Computed values

- tetragonal Cl10NRb3Ta2 (I4/mmm): r2SCAN r2SCAN band gap without spin-orbit coupling 3.04 eV
- tetragonal spinel nickel(II) chromite: r2SCAN+U shear modulus μ 63.9 GPa, Young's modulus 173 GPa, transverse contraction ratio 0.35, mass per unit volume 5.21 g/cc, bulk modulus B 188 GPa, AU 0.73; vs measured: bulk modulus = 183 GPa (powder, 300 K, synchrotron XRD in helium-loaded diamond-anvil cell); NiCr2O4 (spinel, Fd-3m): density = 5.27 g/cm³
- rutile tin(IV) oxide (P42/mnm), interstitial H: r2SCAN with HSE06 band edges (0/+) donor level below the conduction band 0.02 eV
- tetragonal CuMgO2 (I41/amd): r2SCAN average on-site harmonic force constant for copper 173 N/m, average on-site harmonic force constant for magnesium 199 N/m, average on-site harmonic force constant for oxygen 176 N/m
- Mg2Al2Se5 (P-3m1), holes: r2SCAN+SOC largest ratio of power factor to scattering time at 300 K 5.8 ×10¹⁰ W/(m K² s), largest ratio of power factor to scattering time at 600 K 17 ×10¹⁰ W/(m K² s), largest ratio of power factor to scattering time at 900 K 30 ×10¹⁰ W/(m K² s)
- tetragonal Pt4Ti3 (I4/mmm): WC electronic DOS in a window of about ±0.2 eV centered on the Fermi energy 0.753 states/eV per atom
- tetragonal Hf2InIr (P4/mmm): r2SCAN ηQ(Hf) 0.00, electric field gradient Vzz at In -12.7 ×10²¹ V/m², ηQ(In) 0.00
- bixbyite lutetium sesquioxide, NSP calculation: r2SCAN atomic volume 14 Å^3/atom; vs measured: Lu2O3 (Ia-3): volume = 14.04 Å³/atom (diffraction)